DFT results

According to HSE06 hybrid DFT, the (10-10) surface of NaClF2 (R-3m) (8.6 Å film) has a surface ionization energy of 7.98 eV.

At the r2SCAN meta-GGA level, Zr3C2 (P-3m1, no. 164) ((11-20) biaxial strain, ε∥ = +1.5%, ε⊥ = 0) shows a lowest optical phonon at the zone centre (negative if imaginary) of 114.2 cm⁻¹.

At the HSE06 hybrid DFT level, Sr2CoF6 (P21/c, no. 14) shows a sizes of the largest moments within atomic spheres (Co) of 2.62 μB.

At the HSEsol level, Cr5Si3 (I4/mcm, no. 140) shows a spin moment of Cr of 3.10 μB and a spin moment of Si of 0.02 μB.

At the HSE06 hybrid DFT level, Zr2CdN (Cmcm, no. 63) shows a formation energy of -1.06 eV per atom.

According to r2SCAN meta-GGA, Ti5GaSb3 (P63/mcm, no. 193) has an interband ε2 (3 eV) of 12 and an interband ε2 (5 eV) of 12.

At the HSE06 hybrid DFT level, LiTlAgCl3 (P21/m, no. 11) shows a calculated band gap of 4.10 eV.

At the r2SCAN meta-GGA level, CaAuIn2 (Cmcm, no. 63) shows a volume of 23.6 Å³ per atom. Experimentally, CaAuIn2 (Cmcm) has a volume of 23.29 Å³/atom (diffraction).